DFT results

According to r2SCAN, Ti6Fe5Ir (Immm) has an orbital-resolved DOS at EF for Ti 3d (eV⁻¹ per Ti atom) of 0.25, an orbital-resolved DOS at EF for Fe 3d (eV⁻¹ per Fe atom) of 0.55 and an orbital-resolved DOS at EF for Ir 5d (eV⁻¹ per Ir atom) of 0.14.

At the HSE06 level, Y3SbSe2 (Immm) shows a formation energy of -1.79 eV per atom.

At the r2SCAN level, ScMgSb (P4/nmm) shows an average Bader charge of Sc of 1.21 e, an average Bader charge of Mg of 1.16 e and an average Bader charge of Sb of -2.36 e.

According to r2SCAN+D3(BJ), TaPtSe3Te (Cm) has an average volume per atom of 23.5 Å^3/atom.

At the r2SCAN shifted to the HSE06 gap + spin-orbit coupling level, Y2InNpO8 (Cmmm) shows a computed absorption onset relative to the band gap of 0.14 eV, a threshold energy for direct absorption of 10 per micrometer of 3.96 eV, a direct contribution to the absorption coefficient at 589 nm of 0.00 per μm and a limiting efficiency of a 0.5-micrometre-thick solar cell based on the direct absorption spectrum of 8.9 %.

When C (diamond, Fd-3m) is measured, the static permittivity is 5.5 (undoped). At the r2SCAN+D4 level, C (Fd-3m) (-1.2% uniaxial strain along [111]) shows a static k value of 5.8.

Measurements on PdZn (P4/mmm) find a volume of 14.06 Å³/atom (diffraction). According to r2SCAN, L10 PdZn (P4/mmm) has an average volume per atom of 13.9 Å^3/atom.

At the r2SCAN level, Na2Ti4O9 (C2/m) shows a hole effective mass at 20° from the normal to the ab plane of 21 m_e, an effective hole mass along a direction 20° from the a axis of 29 m_e and an effective mass of holes in the b direction of 46 m_e.

According to rVV10, Ta4WCr (P4/mmm) has a near-Fermi-level density of states (DOS, window half-width ≈ 0.4 eV) of 1.016 states/eV per atom.

At the r2SCAN level, PaB4 (P4/mbm) shows an electrical resistivity of a square nanowire 8 nm wide at 300 K (r2SCAN) of 38.7 μΩ-cm.

At the PBEsol level, Cs2SiS3 (C2/m) (under uniaxial strain of -1.5% in the [010] direction) shows a lowest zone-center optical phonon frequency (negative if imaginary) of 29.27 cm-1, a ⟨ε∞⟩ of 3.650 and a polarization-averaged long-wavelength refractive index of 1.911.

According to r2SCAN, LaPd2 (P6/mmm) has a mean imaginary part of the interband dielectric function from 800 to 2500 nm of 16.

According to r2SCAN, ordered Ge0.5Si0.5S2 (I-4) has an elastic stiffness constant C16 of -0.1 GPa.

At the r2SCAN+rVV10 with HSE06 band edges level, Im-3m Ta(110) on P-43m Cu3NbSe4(110) (remark: this method failed a lab check: a barrier's change between two metals on one substrate) shows an electron injection barrier of 0.69 eV and a hole injection barrier of 1.46 eV.

According to r2SCAN, TiRhGa5 (P4/mmm) has a Ga 4p PDOS per atom integrated over occupied states of 2.1 and a gallium 4p band centre (filled states only, Fermi level at zero) of -4.36 eV.

At the r2SCAN+rVV10 level, Pt2AsTe (R3m) shows a N(EF) with SOC of 0.38 per eV per atom.